First-principles data

Crystal	Symmetry	System	Method	Remark	Result	observed
AcSiI	P-3m1	-	r2SCAN+rVV10	-	Fermi-level density of states g(EF) in the presence of SOC 0.31 per eV per atom	-
Ag1 Cl6 K1 Mg1	C2	-	HSE06	-	calculated Eg (direct) 1.30 eV; calculated Eg (with SOC) 1.22 eV	-
pyrite-type CdS₂	-	Cl_{S}	HSE06	further charges may be stable	transition level ε(1+/0) measured from the VBM 0.22 eV; transition level ε(1+/0) measured down from the CBM 1.98 eV; transition level ε(0/1-) measured from the VBM 0.43 eV; transition level ε(0/1-) measured down from the CBM 1.77 eV	-
La3Y2Ga3O12	Ia-3d	-	r²SCAN	-	bandgap pressure coefficient αP 23.8 meV/GPa; calculated band gap volume deformation potential -3.35 eV; calculated slope of the minimum direct gap vs. ln(V/V0) -3.35 eV; bulk modulus (K) 141 GPa	-
Zr₃Si(110) on cubic GaN(110)	-	-	r2SCAN+rVV10 with HSE06 band edges	this method failed a lab check: a barrier's change between two metals on one substrate	n-type Schottky barrier height 0.97 eV; p-type Schottky barrier height 2.04 eV	-
CsAsF4	P21	-	Boltzmann equation in r2SCAN	-	mean phonon Γ/ω (r2SCAN, 300 K) 22.7 %	-
P1 S4 Tl3	Pnma	-	r²SCAN	-	cell volume per atom 28 Å³ per atom	volume = 26.53 Å³/atom (diffraction)
Al1 O8 Se2 V1	P2₁/c	-	r2SCAN+U+rVV10	-	enthalpy of formation -1.8 eV per atom	-
Ge1 P4 Sr4	P4̄3n	-	r2SCAN+rVV10	-	cell volume per atom 27 Å³ per atom	-
Ba1 Ga2 Pt2	P2₁/c	-	r²SCAN	-	cell volume per atom 23 Å³ per atom	-
Ba2 O3 Rb2	C2/m	-	HSE06	-	calculated Eg (direct) 2.48 eV	-
K4 S4 Sn1	P4₂/nmc	-	r2SCAN+rVV10	-	occupation n_3p per K atom 6.0; K 3p-band center vs. VBM (occupied states) -12.76 eV; occupation n_5s per Sn atom 1.1; Sn 5s-band center vs. VBM (occupied states) -7.60 eV; occupation n_5p per Sn atom 2.1; occupation n_3p per S atom 5.1	-
N6 Ta3 Y1	P2₁/m	-	r²SCAN	-	cell volume per atom 11 Å³ per atom	-
Rb2PbCe2S6	C2/m	-	r2SCAN+rVV10	-	average Bader volume of Rb 28.9 Å^3; average Bader volume of Pb 25.2 Å^3; average Bader volume of Ce 18.7 Å^3; average Bader volume of S 33.9 Å^3	-
Cl1 Ni1 O2 Sb1	P2₁/m	-	r2SCAN+U+rVV10	-	mean combined spin moment of each Ni atom and the polarization it induces 2 μ_B	-
Bi4 O9 Y2	C2/m	-	r²SCAN	-	enthalpy of formation -2.1 eV per atom	-
FeCo(110) grown on Ba₃As₂O₈(011̄2)	-	-	r2SCAN+rVV10	-	minimum atom–atom distance between film and substrate 2.02 angstrom; interfacial dipole 2.21 eV	-
Ag2 Ge1 In2 S6	Cc	-	r²SCAN	-	enthalpy of formation -0.5 eV per atom	-
Bi2 N4 Sc3 Zr3	Pnnm	-	r²SCAN	-	theoretical density 7.77 g/cc; E_compound − E_competing phases 204 meV/atom; cohesive energy 5.84 eV per atom; density of states at the Fermi level 0.50 per eV per atom	-
amorphous Si₁₀.₇Ga₉.₃Zn₈.₉W₆.₈O₆₄.₄	-	-	r2SCAN+rVV10	a learned potential made the glass; this method failed its lab check; its conductivities tend to be low	AF thermal conductivity at 300 K 0.556 W m-1 K-1; Dth at 300 K 0.271 mm²/s	-
TiAl₃(001) grown on K₂Se(111), lattice match 3	-	-	r2SCAN+rVV10	this method failed a lab check: work of separation	work of separation (WoS) 0.346 J/m^2	-
Ho3 S6 Tb1	P2₁/m	Tb_{Ho}, 2e (0.68, 0.25, 0.0), under optimal growth conditions for forming this defect	r2SCAN with HSE06 band edges	-	formation energy at the VBM for charge state +2 0.36 eV; formation energy at the VBM for charge state 0 -0.05 eV	-
Al3 As6 In4 Sb1	R3m	-	r²SCAN	-	cell volume per atom 27 Å³ per atom	-
alpha-Al₂O₃	R3̄c	v_{Al}	r²SCAN	v_Al can rearrange into a lower defect	transition level ε(0/1-) measured from the VBM 0.79 eV; transition level ε(1-/2-) measured from the VBM 1.02 eV; transition level ε(2-/3-) measured from the VBM 1.31 eV	-
AgSO4	Pnma	-	r²SCAN	-	electron effective mass 2.50 m_0	-
Ca2 Ge2 O10 Ti1 Zr1	P1̄	-	r2SCAN shifted to the HSE06 gap	-	direct absorption onset at α = 1 μm⁻¹ 5.16 eV; calculated energy difference ΔE (absorption onset minus band gap) 0.23 eV; direct absorption onset at α = 10 μm⁻¹ 5.54 eV; direct absorption coefficient at 589 nm 0.00 per μm; ideal PCE at 0.5 μm absorber thickness (direct transitions only) 0.0 %	-
As4 La2 Ni3 Zn1	P4̄m2	-	r²SCAN	-	color coordinate L* 75; CIE a* -1; CIE b* 2; C*ab 3	-
CuBe30BSe32	P-42m	-	HSE06	-	total magnetic moment per atom 0.0 μB per atom	-
wurtzite GaN	P6₃mc	migration of the hafnium interstitial, +2 charge state	HSE06	In r2SCAN a form with the displaced host atom further from the guest, or the host further rearranged, lies up to 0.1 eV below the lowest compact form	(0 0 1) in-plane migration barrier 1.96 eV	-
SrPtOsO6	P312	-	HSE06	-	calculated band gap Eg 1.2 eV	-
K3YSi2O7	P63/mmc	-	HSE06	-	ε∞ 2.54; refraction index 1.59; n_max − n_min 0.011; below-gap reflectance 0.052; electronic part of the polarisability (αel) 16.5 Å³ per formula unit	-
amorphous Ge38Ga29Se33	-	-	r2SCAN+rVV10	a learned potential made the glass	harmonic specific heat at 500 K 0.330 J g⁻¹ K⁻¹; harmonic specific heat at 600 K 0.333 J g⁻¹ K⁻¹	-